Values from experiment

Researchers measured Zr5Si3 (Mn5Si3 type, P63/mcm, 16 atoms per cell) and found that its cell volume V is 297.2 Å³.

Researchers measured Er4CdNi (F-43m, 96 atoms per cell, Guinier powder X-ray diffraction) and found that its cell volume V is 2370 Å³.

Researchers measured Th2N2S (Ce2O2S type, P-3m1, 5 atoms per cell, X-ray diffraction) and found that its cell volume V is 96.27 Å³.

When CoO (wurtzite, P63mc, 4 atoms per cell) is measured, the cell volume V is 47.59 Å³.

Researchers measured SmMnO3 (Pnma, Z = 4, diffraction) and found that its cell volume V is 235 Å³.